DFT results

compound; symmetry; functional; cell volume per atom [Å³/atom]; measured
lead tin oxide (PbSnO3); R3c, no. 161; DFT (r2SCAN); 14; PbSnO3 (Fd-3m): volume = 15.39 Å³/atom (diffraction)
VO2; P63/mmc; r2SCAN+U; 28; VO2 (P21/c): volume = 9.84 Å³/atom (diffraction)
Ta5Al3B; P63/mcm; DFT-PBE; 16; -
intermetallic ThOs3Al2; P6/mmm, no. 191; DFT-PBE; 18; -